composition & method & unit cell volume [Å³] \\
\hline
ErTl3 (Pm-3m, 4 atoms per cell, diffraction) & experiment & 101.3 \\
Rb2LiLuCl6 (elpasolite (cubic K2NaAlF6 type), Fm-3m, Z = 4, powder X-ray diffraction) & experiment & 1083 \\